Simulation summary

formula; space group; case; experiment; theory; remark; result
stillwellite-type BaBAsO5; -; conduction electrons; -; HSE06 with spin–orbit coupling; -; "Seebeck coefficient at 600 K (doping 1e+18 per cm³) -499 μV/K; Seebeck coefficient at 600 K (doping 1e+19 per cm³) -303 μV/K; Seebeck coefficient at 600 K (doping 1e+20 per cm³) -128 μV/K"
Bi2Fe2Al2O9; No. 55; random mixed crystal; -; r²SCAN+U; -; "mixing energy 12.5 meV/atom; interaction parameter 0.188 eV per shared site; density 6.30 g/cm³; volume above Vegard's law 0.0 %"
Sr2MnPaS6; No. 14; -; -; HSE06; -; calculated least direct gap 0.79 eV
MgMn5S8; No. 119; -; -; r²SCAN; -; "mean Bader charge (Mg) 1.67 e; mean Bader charge (Mn) 1.34 e; mean Bader charge (S) -1.04 e"
AuSBr; No. 14; -; -; r²SCAN+rVV10; -; "quadrupole coupling size (Br) 359 MHz; highest NQR line (Br) 180 MHz"
CrCo2Ga; I4/mmm; -; CrCo2Ga (Fm-3m): volume = 12.23 Å³/atom (diffraction); PBEsol; -; volume 11.2 Å³/atom
W2SeSTe2; No. 1; -; -; HSE06+D3(BJ); -; volume 21.0 Å³/atom
Ca2N2F; No. 15; -; -; r²SCAN; -; "quadrupole coupling size (N) 2.73 MHz; highest NQR line (N) 2.20 MHz; field gradient Vzz (F) -1.51 ×10²¹ V/m²; field gradient's asymmetry (F) 0.25"
PrBr3(10-10)/TlSbTe2(01-12), coincidence cell 2; -; -; -; r²SCAN+rVV10 with HSE06 band edges; 4f levels left out; "valence offset (film less substrate) -2.56 eV; conduction offset (film less substrate) 1.64 eV"
La6RhO12; No. 148; -; -; r²SCAN; -; "gap slope with pressure -4.5 meV/GPa; calculated gap slope with log volume 0.58 eV; calculated least direct gap slope with log volume 0.58 eV; log moment slope with log volume 0.04; hydrostatic bulk modulus 128 GPa"
Ba3As2O8(01-12) contacted by Mo(100); -; -; -; r²SCAN+rVV10 with HSE06 band edges; this method failed a lab check: a barrier's change between two metals on one substrate; "electron barrier 1.64 eV; hole barrier 4.63 eV"
Zn2SnO4; No. 65; -; -; r²SCAN; -; "calculated least direct gap 1.45 eV; calculated band gap with spin-orbit coupling 1.33 eV"
Cd5Se2Te3; R3m; -; -; PET-MAD-S 1.6 (machine-learned potential); -; formation energy -0.64 eV/atom
Ta2WO6; No. 136; -; -; r²SCAN+U; -; "electron mass (in the ab plane) 1.1 m_e; electron mass (along c) 1.1 m_e"
CeAl2Ge2; P-3m1; -; -; r²SCAN; -; "plasma frequency 3.84 eV; rms Fermi velocity 5.37 ×10⁵ m/s; resistivity times mean free path 18.8 ×10⁻¹⁶ Ω m²; lowest plasma frequency 1.76 eV; highest plasma frequency 4.53 eV; resistivity times mean free path along best axis 13.8 ×10⁻¹⁶ Ω m²"
single-layer MoTe2 supported on Rh(110); -; -; -; r²SCAN+rVV10; -; "unrelaxed work of separation 1.747 J/m²; spacing 2.277 Å; work function of the contact 4.541 eV"
TiRhPtCu; No. 47; -; -; SG4; -; lowest optical phonon at the zone centre (negative if imaginary) 131.7 cm⁻¹
TlGeSbCl6; No. 149; -; -; WC; -; volume 31.0 Å³/atom
K6FeBr8; No. 139; -; -; r²SCAN+U+rVV10; -; calculated band gap 3.19 eV
Nb5MoSn2; No. 115; under biaxial strain of -3% in the (001) plane; -; PBEsol; -; volume 17.1 Å³/atom
Au4Hf2Se5S; Pm; -; -; PBEsol; -; mean distance from the Au site to its first shell of neighbours 2.851 Å
CsK2AsO4; No. 121; under an applied pressure of 5 GPa; -; r²SCAN+D4; without LO-TO splitting; highest zone-center phonon 822 cm-1
PdAu2Bi4; No. 166; -; -; r²SCAN+rVV10; -; "mean Bader basin volume (Pd) 19.8 Å³; mean Bader basin volume (Au) 24.3 Å³; mean Bader basin volume (Bi) 27.8 Å³"
YThN2; P4/mmm; -; -; Eliashberg theory (on r²SCAN's linear response, with PBEsol's spin-orbit correction); -; "Sommerfeld coefficient γ in r2SCAN, with any correction for spin-orbit coupling 3.31 mJ/(mol K²); superconducting temperature by anisotropic Eliashberg theory in r2SCAN, with any correction for spin-orbit coupling 0.3 K; electron-phonon coupling λ 0.363; superconducting temperature by isotropic Eliashberg theory in r2SCAN, with any correction for spin-orbit coupling 0.2 K; London penetration depth without defects in r2SCAN, with any correction for spin-orbit coupling 42 nm; coherence length without defects in r2SCAN, with any correction for spin-orbit coupling 3525 nm"